Computed values

Si
functional: PBE0@PBE
computed smallest valence-to-conduction band gap at the same k-point: 3.913 eV
measured: smallest direct gap 3.4 eV (diamond, approximate)

MoSSe in P-6m2, +4.5% shear strain between [1-100] and [0001]
functional: HSE06
computed smallest valence-to-conduction band gap at the same k-point: 1.215 eV

rock-salt CaS, 1 GPa
functional: PBE
computed smallest valence-to-conduction band gap at the same k-point: 3.080 eV
measured: CaS (NaCl type, Fm-3m) at ambient pressure: smallest direct gap 5.34 eV (single crystal, 2 K, direct gap at X point)

Ca2TiSiO6 in P4/mmm, #123, uniaxial strain ∥ [110]: +1%, transverse dimensions constant
functional: RPBE
computed smallest valence-to-conduction band gap at the same k-point: 2.506 eV

NaInO2 in R-3m, #166, +3.6% equibiaxial strain in (0001), other strain components zero
functional: AM05
computed smallest valence-to-conduction band gap at the same k-point: 1.838 eV
measured: NaInO2 (R-3m): optical gap 3.85 eV (from a Tauc plot, at an unstated temperature, by diffuse reflectance, on a powder)

GeSiC2 in P-4m2, #115, [001] axis strained uniaxially by -1%
functional: PBEsol
computed smallest valence-to-conduction band gap at the same k-point: 1.731 eV

CuPt-ordered GaAlAs2(11-20) slab in R3m, #160, t_film = 10.1 Å
functional: PBE+D3
computed smallest valence-to-conduction band gap at the same k-point: 1.112 eV

NaNbO2 in P63/mmc
functional: LAK
computed smallest valence-to-conduction band gap at the same k-point: 1.989 eV

Sn3SiC4 in P-43m, #215, +1% equibiaxial strain in (001), other strain components zero
functional: MS2
computed smallest valence-to-conduction band gap at the same k-point: 1.764 eV

orthorhombic Ca2Si
functional: SCAN
computed smallest valence-to-conduction band gap at the same k-point: 0.392 eV
measured: band gap 0.9 eV (298 K)

Zn2STe in P3m1, #156, biaxial ε_∥ = +1%, (0001) plane
functional: PBE
computed smallest valence-to-conduction band gap at the same k-point: 0.294 eV

rock-salt KF, +2% equibiaxial strain in (001), other strain components zero
functional: PBE0@PBE
computed smallest valence-to-conduction band gap at the same k-point: 8.961 eV
measured: unstrained KF (rock-salt, Fm-3m): band gap 11.0 eV (approximate)

ZnSiN2 in P3m1, #156, biaxial ε_∥ = +1%, (0001) plane
functional: HSE06@PBE
computed smallest valence-to-conduction band gap at the same k-point: 2.156 eV

InP
functional: PBE
computed smallest valence-to-conduction band gap at the same k-point: 0.656 eV
measured: band gap 1.34 eV (zincblende, 300 K, direct)

SnSi3 in Fmm2, #42, biaxial ε_∥ = +0.5%, (001) plane
functional: optB88-vdW
computed smallest valence-to-conduction band gap at the same k-point: 0.338 eV

LiF
functional: PBE+SOC
computed smallest valence-to-conduction band gap at the same k-point: 8.563 eV
measured: band gap 13.7 eV (rock salt, mostly low-temperature values)

PbS in Fm-3m, #225, lattice fixed to that of PbSe
functional: GW (G0W0@PBE)
computed smallest valence-to-conduction band gap at the same k-point: 1.098 eV
measured: unstrained PbS (rocksalt, Fm-3m): smallest direct gap 0.41 eV (300 K)

wurtzite BeS
functional: PBE+D3(BJ)
computed smallest valence-to-conduction band gap at the same k-point: 5.153 eV

Ga2AlP2Sb in Cm
functional: vdW-DF
computed smallest valence-to-conduction band gap at the same k-point: 0.629 eV

SnSSe, 2D form
functional: HSE06
computed smallest valence-to-conduction band gap at the same k-point: 2.138 eV

Ca2Pb in Fm-3m, #225
functional: HSE06
computed smallest valence-to-conduction band gap at the same k-point: 1.139 eV
measured: Ca2Pb (PbCl2 type, Pnma): band gap 0.46 eV

wurtzite AlP in P6_3mc, #186
functional: PBEsol
computed smallest valence-to-conduction band gap at the same k-point: 2.330 eV
measured: AlP (zincblende, F-43m): smallest direct gap 3.63 eV (at zone centre, extrapolated to 0 K)

marcasite RuP2
functional: GW (G0W0@PBE)
computed smallest valence-to-conduction band gap at the same k-point: 1.487 eV

InGaN2 in P3m1, -1% biaxial strain in the (0001) plane
functional: HSE06@PBE
computed smallest valence-to-conduction band gap at the same k-point: 1.374 eV
measured: In0.5Ga0.5N (alloy, wurtzite, P63mc): band gap 1.75 eV (film, 295 K, optical absorption)

InAlN2 in R-3m, #166
functional: LDA
computed smallest valence-to-conduction band gap at the same k-point: 2.299 eV
measured: Al0.5In0.5N (alloy, wurtzite, P63mc): optical gap 2.56 eV (film, sputtered on sapphire, degenerate n-type 10^20-10^21 cm-3, Burstein-Moss shifted)

InSe in Pnnm, (001) surface, 12.4 Å film
functional: HSE06@PBE
computed smallest valence-to-conduction band gap at the same k-point: 1.821 eV
measured: bulk InSe (hexagonal layered): smallest direct gap 1.4 eV

InSc5N6 in R32, #155
functional: r²SCAN
computed smallest valence-to-conduction band gap at the same k-point: 2.330 eV

BGaAs2 in P-4m2, #115
functional: HSE06
computed smallest valence-to-conduction band gap at the same k-point: 1.375 eV

SnCO4 in I-4, #82
functional: HSE06@PBE
computed smallest valence-to-conduction band gap at the same k-point: 4.871 eV

InGa3TeSe3 in P3m1, #156, biaxial ε_∥ = +1.5%, (0001) plane
functional: GW (G0W0@PBE)
computed smallest valence-to-conduction band gap at the same k-point: 0.536 eV

CaZrO3 in P4mm, #99
functional: PBEsol
computed smallest valence-to-conduction band gap at the same k-point: 3.752 eV

WTe2, sheet, two layers, parallel, Te over Te
functional: rev-vdW-DF2
computed smallest valence-to-conduction band gap at the same k-point: 1.106 eV